[HSE06] c-Zr3N4 in I-43d, +0.5% biaxial strain in the (110) plane: volume = 11.0 Å³/atom; vs measured: unstrained Zr3N4 (I-43d): volume 10.94 Å³/atom (diffraction)
[HSE06 + SOC] tetragonal CsPbBr3, holes: Seebeck coefficient at 600 K (doping 1e+18 per cm³) = 382 μV/K, Seebeck coefficient at 600 K (doping 1e+19 per cm³) = 196 μV/K, Seebeck coefficient at 600 K (doping 1e+20 per cm³) = 70 μV/K